{"compound": "PbFCl-type NdSF", "method": "DFT (r2SCAN)", "formation energy [eV/atom]": -3.39}
{"compound": "CuAgGa2", "space_group": "R3m", "method": "DFT (r2SCAN)", "interband ε2 (3 eV)": 9.8, "interband ε2 (5 eV)": 5.1}
{"compound": "RbZn2(HPO4)(PO4)", "space_group": "P-1", "system": "zinc-site vanadium, site 2i at 0.31 0.39 0.89", "method": "DD-RSH-CAM", "transition level above valence band (+2/+1) [eV]": 2.00, "transition level below conduction band (+2/+1) [eV]": 7.15, "transition level above valence band (+1/0) [eV]": 5.71, "transition level below conduction band (+1/0) [eV]": 3.44, "transition level above valence band (0/-1) [eV]": 8.84, "transition level below conduction band (0/-1) [eV]": 0.31}
{"compound": "Na3Sc2IrO6", "space_group": "C2/m", "system": "Mössbauer signal from 193Ir nuclei", "method": "DFT (r2SCAN)", "isomer shift against Ir metal (Ir) [mm/s]": -2.23}
{"compound": "TiNb2Mn3", "space_group": "P4/mmm", "system": "+1.2% uniaxial strain along [001]", "method": "PBEsol+DMFT", "largest lasting moment of a d shell in the paramagnet [μB]": 0.239, "largest instantaneous moment of a d shell [μB]": 1.897, "mass enhancement of the quasiparticles": 1.369}
{"compound": "rhombohedral BaTiO3", "space_group": "R3m", "system": "point defect F_O, in the growth that favours it most", "method": "r2SCAN with HSE06 band edges", "remark": "further charges may be stable", "formation energy with Fermi level in mid gap [eV]": -1.41}
{"compound": "GdSnN", "space_group": "P4/nmm", "method": "DFT (PBEsol)", "bulk modulus [GPa]": 49}
{"compound": "Zr2ZnAl", "space_group": "I4/mmm", "system": "(100) surface, 4.3 Å film", "method": "TASK", "calculated band gap [eV]": 0.00}
{"compound": "ZnSnAsP", "space_group": "I212121", "method": "DFT (r2SCAN)", "calculated band gap [eV]": 0.76}
{"compound": "CaLaPd4Ga2", "space_group": "P-6m2", "method": "DFT (r2SCAN)", "elastic constant (C11) [GPa]": 149, "elastic constant (C12) [GPa]": 76.2, "elastic constant (C13) [GPa]": 47.7, "elastic constant (C33) [GPa]": 86.8, "elastic constant (C44) [GPa]": 23.1}
{"compound": "CaPdCuGa", "space_group": "R3m", "method": "DFT (r2SCAN)", "reflectance (450 nm) [%]": 42, "reflectance (550 nm) [%]": 58, "reflectance (633 nm) [%]": 69, "reflectance (650 nm) [%]": 71}
{"compound": "SrNp(PO4)2", "space_group": "Cmce", "method": "r2SCAN shifted to the HSE06 gap", "refractive index at 589 nm (along a)": 1.78, "refractive index at 589 nm (along b)": 1.75, "refractive index at 589 nm (along c)": 1.80}
{"compound": "KTbP4O12", "space_group": "P21", "method": "DFT (r2SCAN)", "bulk modulus [GPa]": 56}
{"compound": "TiTaMoRu", "space_group": "F-43m", "method": "DFT (r2SCAN)", "absorption of a small sphere in water (400 to 700 nm) [μm²/μm³]": 8.9, "absorption of a small sphere in water (700 to 1350 nm) [μm²/μm³]": 4.5}
{"compound": "Al2Si2O5(OH)4", "space_group": "Cc", "method": "r2SCAN+rVV10", "elastic constant (C44) [GPa]": 6.8, "elastic constant (C55) [GPa]": 6.0, "elastic constant (C66) [GPa]": 67.9, "elastic constant (C15) [GPa]": 4.9, "elastic constant (C25) [GPa]": 4.1, "elastic constant (C35) [GPa]": 7.5}
{"compound": "CuGaSeS", "space_group": "I212121", "system": "temperature: 300, mass of: Se, mass: 32.1", "method": "Boltzmann equation in the hybrid HSE06, with Se's mass set to 32.1", "mean lattice thermal conductivity at 300 K by the Boltzmann equation in HSE06, with one element's mass changed [W/(m K)]": 8.32, "lattice thermal conductivity in its best direction at 300 K by the Boltzmann equation in HSE06, with one element's mass changed [W/(m K)]": 8.80, "lattice thermal conductivity in its worst direction at 300 K by the Boltzmann equation in HSE06, with one element's mass changed [W/(m K)]": 7.98, "ratio of the best direction's lattice thermal conductivity to the worst's at 300 K by the Boltzmann equation in HSE06, with one element's mass changed": 1.10, "mean lattice thermal conductivity with one isotope of each element at 300 K by the Boltzmann equation in HSE06, with one element's mass changed [W/(m K)]": 8.37, "mean width of the phonons, as a share of their frequency, at 300 K by the Boltzmann equation in HSE06, with one element's mass changed [%]": 3.22}
{"compound": "ZrTaSi", "system": "(001) film, about 7 Å thick (on the ordered crystal's own axes)", "method": "HSE03+SOC", "work function [eV]": 3.09}
{"compound": "InGaAlP3", "space_group": "Cm", "method": "PET-OMAD-S+D3(BJ) (machine-learned potential)", "bulk modulus [GPa]": 80}
{"compound": "La3PdCu3", "space_group": "Imm2", "method": "DFT (r2SCAN)", "shear modulus [GPa]": 13.2, "Young's modulus [GPa]": 36.5, "Poisson ratio": 0.39, "density [g/cm³]": 7.09, "hydrostatic bulk modulus [GPa]": 52.5, "universal anisotropy index": 0.36}
{"compound": "Nb5As4", "space_group": "I4/m", "method": "DFT (r2SCAN)", "unscreened plasma energy of free electrons [eV]": 2.43, "least unscreened plasma energy over polarisations [eV]": 2.06, "lowest plasmon [eV]": 20.49, "sunlight absorbed by an opaque piece [%]": 46, "daylight through a 10 nm film [%]": 27, "width of hyperbolic range [eV]": 0.00}
{"compound": "Na2PbIn2O6(001) slab", "space_group": "C2/m", "method": "DFT (r2SCAN)", "remark": "may be polar", "surface energy [J/m2]": 1.51}
{"compound": "D022 TaPd3", "space_group": "I4/mmm", "system": "-0.5% biaxial strain in the (110) plane", "method": "PBEsol+DMFT", "largest lasting moment of a d shell in the paramagnet [μB]": 0.015, "largest instantaneous moment of a d shell [μB]": 0.772, "mass enhancement of the quasiparticles": 1.014}
{"compound": "rutile CoF2(110) on a tetragonal MnF2(110) substrate", "method": "r2SCAN+rVV10", "work of separation [J/m²]": 1.51, "shortest distance across [Å]": 1.97, "interface dipole [eV]": 0.229}
{"compound": "GdFe4B", "space_group": "P6/mmm", "system": "(10-10) surface", "method": "DFT (r2SCAN)", "surface energy [J/m2]": 2.09}
{"compound": "Rb2RuONI5", "space_group": "Pnma", "method": "r2SCAN+rVV10", "density [g/cm³]": 4.58, "energy above competing phases [meV/atom]": 42, "cohesive energy [eV/atom]": 3.20}
{"compound": "ZnBe2S3", "space_group": "Fdd2", "method": "r2SCAN+rVV10", "calculated least direct gap [eV]": 3.47}
{"compound": "Sc3Bi2Te(10-1) slab", "space_group": "C2/m", "system": "Sc3Bi2Te-terminated, with Sc3Bi2Te beneath", "method": "r2SCAN+rVV10", "work function [eV]": 3.71}
{"compound": "BeSiAsP", "space_group": "I212121", "system": "conduction-band electrons", "method": "r2SCAN + SOC", "Seebeck coefficient at 600 K (doping 1e+18 per cm³) [μV/K]": -485, "Seebeck coefficient at 600 K (doping 1e+19 per cm³) [μV/K]": -292, "Seebeck coefficient at 600 K (doping 1e+20 per cm³) [μV/K]": -141, "Seebeck coefficient at 600 K (doping 1e+21 per cm³) [μV/K]": -69}
{"compound": "SnPt4S3Se7", "space_group": "P3m1", "method": "rVV10", "bulk modulus [GPa]": 50}
{"compound": "Y2NiGe6", "space_group": "Amm2", "method": "DFT (r2SCAN)", "density [g/cm³]": 6.494, "mean distance to the nearest neighbour [Å]": 2.526, "lattice constant a [Å]": 4.040, "lattice constant b [Å]": 3.980, "lattice constant c [Å]": 21.38, "mean distance from the Ni site to its 5 nearest neighbours [Å]": 2.327}
{"compound": "zircon DyVO4", "method": "hybrid DFT (HSE06)", "elastic constant C33 [GPa]": 332, "elastic constant C44 [GPa]": 50.4, "elastic constant C66 [GPa]": 19.2, "measured": "C66 = 15 GPa"}
{"compound": "Cu2CdSnSe2S2", "space_group": "Fmm2", "system": "point defect Sb_Sn", "method": "r2SCAN with HSE06 band edges", "zero phonon line (hole capture at charge 0) [eV]": 0.65, "relaxation energy (hole capture at charge 0) [eV]": 0.13, "mean phonon energy (hole capture at charge 0) [meV]": 24, "lower bound on the Huang Rhys factor (hole capture at charge 0)": 5.4, "classical barrier to nonradiative capture (hole capture at charge 0) [eV]": 0.52, "emission peak if radiative (hole capture at charge 0) [eV]": 0.52}